First-principles data

Formula, Symmetry, System, Method, Remark, Result, expt.
monoclinic YBiO3, "C2/c, No. 15", -, DFT-r2SCAN, -, computed least direct gap with spin-orbit coupling 3.43 eV, "YBiO3 (defective fluorite-type cubic, Fm-3m): smallest direct gap 3.6 eV (film, spectroscopic ellipsometry and optical transmission)"
hexagonal ZnMoN2, "P6_3mc, No. 186", -, HSE06 with spin–orbit coupling, -, undoped Seebeck coefficient (600 K) -130 μV/K; undoped Seebeck coefficient (900 K) -112 μV/K, -
trigonal HfZr5C3N3, "P3m1, No. 156", -, HSE03+SOC, -, computed band gap 0.00 eV, -
monoclinic C14H12BrF3O2, "P2_1, No. 4", -, r²SCAN+rVV10, -, "electrons per atom (filled shells, Br 4p) 5.0; band centre from the valence band top (filled shells, Br 4p) -1.83 eV; electrons per atom (filled shells, F 2p) 5.3; band centre from the valence band top (filled shells, F 2p) -6.01 eV", -
tetragonal ordered Ba0.5Sr0.5ZrO3(110), "P4/mmm, No. 123", -, DFT-r2SCAN, -, surface energy 1.29 J/m², -
Ho2Ti2O7 pyrochlore, -, -, DFT-r2SCAN, 4f levels left out, energy above hull 14 meV/atom; density 7.03 g/cm³, density 6940 kg/m³
monoclinic SF6, -, -, r²SCAN+rVV10, -, electron density of states mass 1.2 m_e; effective density of conduction states at 300 K 3.3e+19 per cm³; distance to the next conduction band 0.65 eV; hole mass 25 m_e; hole density of states mass 24 m_e; effective density of valence states at 300 K 2.9e+21 per cm³, -
tetragonal Co2PdGe2, "P4/mbm, No. 127", -, DFT-r2SCAN, -, field gradient Vzz (Co) 2.16 ×10²¹ V/m²; field gradient's asymmetry (Co) 0.66; quadrupole coupling size (Co) 21.9 MHz; highest NQR line (Co) 4.48 MHz; field gradient Vzz (Pd) -6.10 ×10²¹ V/m²; field gradient's asymmetry (Pd) 0.00, -
orthorhombic CdBeTe2, "Pmn2_1, No. 31", holes in the valence band, r²SCAN with spin–orbit coupling, -, Seebeck coefficient at 300 K (doping 1e+18 per cm³) 410 μV/K; Seebeck coefficient at 300 K (doping 1e+19 per cm³) 225 μV/K; Seebeck coefficient at 300 K (doping 1e+20 per cm³) 98 μV/K; Seebeck coefficient at 300 K (doping 1e+21 per cm³) 24 μV/K, -
hexagonal Y3Rh2IrZn3, "P-62m, No. 189", -, DFT-r2SCAN, -, unscreened plasma energy of free electrons 3.69 eV; least unscreened plasma energy over polarisations 3.56 eV; lowest plasmon 13.83 eV; plasmonic quality −ε1/ε2 at 633 nm 0.08; sunlight absorbed by an opaque piece 39 %; daylight through a 10 nm film 21 %, -
rhombohedral BaScF6, "R-3m, No. 166", -, DFT-r2SCAN, -, "electrons per atom (filled shells, Ba 5p) 6.0; band centre from the Fermi level (filled shells, Ba 5p) -8.14 eV; electrons per atom (filled shells, Sc 3d) 1.0; band centre from the Fermi level (filled shells, Sc 3d) -2.01 eV; electrons per atom (filled shells, F 2p) 5.6; band centre from the Fermi level (filled shells, F 2p) -1.35 eV", -
rhombohedral AgCl3, "R-3m, No. 166", -, r²SCAN+rVV10, -, mean Bader charge (Ag) 0.66 e; mean Bader charge (Cl) -0.22 e, -
orthorhombic ordered Sn0.2Ge0.8Te, "Immm, No. 71", -, r²SCAN+rVV10, -, reflectance (450 nm) 81 %; reflectance (550 nm) 77 %; reflectance (633 nm) 80 %; reflectance (650 nm) 81 %, -
orthorhombic TbMn4Si2(010), "Cmmm, No. 65", -, DFT-r2SCAN, -, surface energy 1.78 J/m², -
KAu2PO4, I-42m, -, DFT-HSE06, doubtful, computed band gap 0.64 eV, -
RhPt12Cu3, P4/mmm, -, DFT-r2SCAN, -, nearest neighbours (Pt–Cu) 2.73 Å; nearest neighbours (Pt–Pt) 2.73 Å; nearest neighbours (Rh–Pt) 2.74 Å, -
tetragonal CdIn2GeAs4(001), "I-4, No. 82", -, r²SCAN+rVV10, -, surface energy 0.88 J/m², -
YAuPb, F-43m, electrons, r²SCAN with spin–orbit coupling, "The undoped crystal's own electrons and holes change the coefficient by 10 μV/K or more up to 10²⁰ per cm³ at 300 K, up to 10²⁰ at 600 K and up to 10²⁰ at 900 K, and the second set's often at heavier doping and lower temperature too. Those values hang on the overlap, and on giving electrons and holes the same relaxation time. r2SCAN can close a real gap. HSE06 gives these bands no gap", Seebeck coefficient at 300 K (doping 1e+18 per cm³) -28 μV/K; Seebeck coefficient at 300 K (doping 1e+19 per cm³) -33 μV/K; Seebeck coefficient at 300 K (doping 1e+20 per cm³) -64 μV/K; Seebeck coefficient at 300 K (doping 1e+21 per cm³) -41 μV/K, -
SrSn2N2, R-3m, -, rev-vdW-DF2, -, elastic constant C13 27.37 GPa; elastic constant C33 28.72 GPa; elastic constant C44 24.00 GPa; Poisson's ratio (Hill average) 0.237, -
rhombohedral Y3IrO6, "R-3, No. 148", -, DFT-r2SCAN, -, "rms displacement at 298 K (Y, c) 0.080 Å; rms displacement at 298 K (Y, perpendicular to c) 0.065 Å; rms displacement at 298 K (Ir, c) 0.065 Å; rms displacement at 298 K (Ir, perpendicular to c) 0.052 Å; rms displacement at 298 K (O, c) 0.092 Å; rms displacement at 298 K (O, perpendicular to c) 0.076 Å", -
orthorhombic BaNb2O6, "Pmma, No. 51", -1.2% biaxial strain in the (001) plane, DFT-r2SCAN, -, lattice constant a 10.38 Å; lattice constant b 3.876 Å; lattice constant c 6.209 Å; density 5.572 g/cm³; mean distance to the nearest neighbour 2.050 Å; shortest distance from Ba to its first shell of neighbours 2.780 Å, unstrained BaNb2O6 (phase not stated): density 5.44 g/cm³
T-YTaO4, -, -, DFT-r2SCAN, -, highest polar longitudinal frequency 813 cm-1, -
monoclinic Bi2Si2O7, "C2/m, No. 12", -, r²SCAN+D3(BJ)-ATM, -, hole mass (harmonic mean over directions) 0.941 m_e, -
tetragonal HfVTe, "P4/nmm, No. 129", -, DFT-r2SCAN, -, bulk modulus 44 GPa, -
tetragonal LiZnNiF6, "P4_2nm, No. 102", -, r²SCAN+U, -, net moment 0.11 μB per atom, -
rhombohedral Nb2V3Al, "R-3m, No. 166", -1.2% biaxial strain in the (11-20) plane, DFT-PBEsol, -, lowest optical phonon at the zone centre (negative if imaginary) 142.3 cm⁻¹, -
monoclinic MgV2O2F8, "C2/m, No. 12", -, r²SCAN+rVV10, -, isochoric specific heat at 298 K 0.805 J/(g K), -
Fe6BP, P21/m, -, DFT-r2SCAN, -, volume 10.8 Å³ per atom, -
monoclinic HfO2, P21/c, C on O's site next to interstitial F, DFT-r2SCAN, C_O–F_i(+1) can rearrange into a lower defect; C_O–F_i can rearrange into a lower defect, transition level above valence band (+1/0) 2.47 eV, -
hexagonal ThPtIn, "P-62m, No. 189", -, DFT-r2SCAN, -, elastic constant (C11) 178 GPa; elastic constant (C12) 72.1 GPa; elastic constant (C13) 109 GPa; elastic constant (C33) 181 GPa; elastic constant (C44) 56.2 GPa, -
tetragonal Ta4GaSi, "I422, No. 97", -, DFT-r2SCAN, -, computed band gap with spin-orbit coupling 0.00 eV, -
Co2HfGa, Fm-3m, -, DFT-r2SCAN, -, interband ε2 (0.5 eV) 17; interband ε2 (0.75 eV) 13; interband ε2 (1 eV) 15; interband ε2 (1.25 eV) 14; interband ε2 (1.5 eV) 15; interband ε2 (2 eV) 17, -